First-principles data

## Rb3Sb2Br9 (P-3m1)
r²SCAN+rVV10 results
theoretical direct band gap with SOC: 1.87 eV
lab value: optical gap = 2.48 eV (at an unstated temperature)

## Tl2PbZnBr6 (P1)
r²SCAN+rVV10 results
theoretical direct band gap with SOC: 3.17 eV

## CsRb3Hg4Br12 (R32)
r²SCAN+rVV10 results
theoretical direct band gap with SOC: 2.73 eV

## Ba4Pt3O9 (P1)
r2SCAN meta-GGA results
theoretical direct band gap with SOC: 2.04 eV

## Sr2Te3O8 (C2/c)
r2SCAN meta-GGA results
theoretical direct band gap with SOC: 4.16 eV

## Cs2ThBr4Cl2 (C2/m)
r²SCAN+rVV10 results
theoretical direct band gap with SOC: 4.46 eV

## K3Ti2TaO8 (P-3m1)
r2SCAN meta-GGA results
theoretical direct band gap with SOC: 3.56 eV

## RbHg5Cl11 (C2/m)
r²SCAN+rVV10 results
theoretical direct band gap with SOC: 3.25 eV

## C12H10N2O5Pb (Cc)
r²SCAN+rVV10 results
theoretical direct band gap with SOC: 3.13 eV

## Rb2UAs2S6 (C2/m)
r²SCAN+rVV10 results
theoretical direct band gap with SOC: 0.77 eV

## K4Zn2SnSi (Amm2)
r2SCAN meta-GGA results
theoretical direct band gap with SOC: 0.75 eV

## Na3Ba2SrBiSb2 (Amm2)
r²SCAN+rVV10 results
theoretical direct band gap with SOC: 0.93 eV

## NaSr2AcF8 (Pmmm)
r2SCAN meta-GGA results
theoretical direct band gap with SOC: 6.52 eV

## BiGaAl2O6 (C2/c)
r2SCAN meta-GGA results
theoretical direct band gap with SOC: 2.82 eV

## K4AuI3 (Cmmm)
r²SCAN+rVV10 results
theoretical direct band gap with SOC: 3.37 eV

## CaCuScTeSe2 (Cmcm)
r2SCAN meta-GGA results
theoretical direct band gap with SOC: 0.50 eV

## PdSb2F12 (P-1)
r²SCAN+rVV10 results
theoretical direct band gap with SOC: 0.89 eV

## RaSr5Te6 (C2/m)
r²SCAN+rVV10 results
theoretical direct band gap with SOC: 2.39 eV

## InNbTeO5(TeO3) (Pca21)
r2SCAN meta-GGA results
theoretical direct band gap with SOC: 3.02 eV

## TlIn2GaCl4 (P2/m)
r²SCAN+rVV10 results
theoretical direct band gap with SOC: 1.44 eV

## CaAu2S2 (I41/amd)
r2SCAN meta-GGA results
theoretical direct band gap with SOC: 1.42 eV

## RbInAl2I8 (P-3)
r²SCAN+rVV10 results
theoretical direct band gap with SOC: 3.06 eV